First-principles data

| Compound | Symmetry | Method | Result | experiment |
|---|---|---|---|---|
| BaPbGeS$_4$ | P2$_1$/m, #11 | r²SCAN+rVV10 | Ge–S nearest-neighbor distance 2.20 Å; Pb–S nearest-neighbor distance 2.89 Å; Ba–S nearest-neighbor distance 3.14 Å | - |
| Sc$_2$VO$_4$(PO$_4$) | I$\bar{4}$m2, #119 | G0W0@r²SCAN | G0W0-corrected r2SCAN minimum direct band gap 5.38 eV; energy difference between the lowest direct and fundamental quasiparticle gaps (G₀W₀, r²SCAN starting point) 0.00 eV | ScV0.5P0.5O4 (alloy, I41/amd): band gap 3.46 eV (295 K, diffuse reflectance) |
| Ru$_4$As$_6$BiP | Cm, #8 | PBEsol | atomic volume 17.0 Å³ per atom | - |
| TiNb2CrN4 | R3m | PBEsol | net spin moment 0.24 μ_B/atom | - |